Calculated properties

Compound; Symmetry; System; Method; Remark; Average volume per atom [Å³/atom]; lab value
Fe2Si; P-62m; -; DFT (r2SCAN); -; 11.5; -
Ca3CuO4; Pmmm; -; DFT (r2SCAN); -; 12.8; -
LiCrUS4; Imma; -; DFT (r2SCAN); -; 21.6; -
PuGe2; P6/mmm; -; HISS; not the ground state; 22.2; PuGe2 (I41/amd): volume = 19.36 Å³/atom (diffraction)
ZrHfSi; I4/mcm; random alloy; DFT (r2SCAN); -; 19.0; -
Zr3Ni2Ru; P4/mmm; -; DFT (r2SCAN); -; 16.7; -
Cu3Sc3SiSe8; P-4; -; hybrid DFT (HSE06); -; 25.1; -
Sc3MnGa5; Amm2; -; DFT (r2SCAN); -; 17.7; -
NbV2S; I-42m; -; DFT (r2SCAN); -; 13.9; -
wurtzite CdSe; -; +1% biaxial strain in the (10-10) plane; Stillinger-Weber (force field); -; 28.1; unstrained CdSe (P63mc): volume = 28.05 Å³/atom (diffraction)
Ag2ZnSiTe4; I-42m; -; PET-OMat-S (machine-learned potential); -; 30.9; -
Y6C2O3N; C2/m; -; DFT (r2SCAN); -; 14.9; -
PrMgSi2; I4_1/amd; -; DFT (r2SCAN); -; 21.1; -
Nowotny–Juza LiZnP; -; at 6 GPa; DFT (r2SCAN); -; 14.3; LiZnP (F-43m) at ambient pressure: volume = 16.08 Å³/atom (diffraction)
Sr4SSe3; R-3m; -; PET-MAD-S 1.6 (machine-learned potential); -; 30.0; -
full-Heusler Pd2HfIn; -; -; DFT-PBE; -; 17.9; -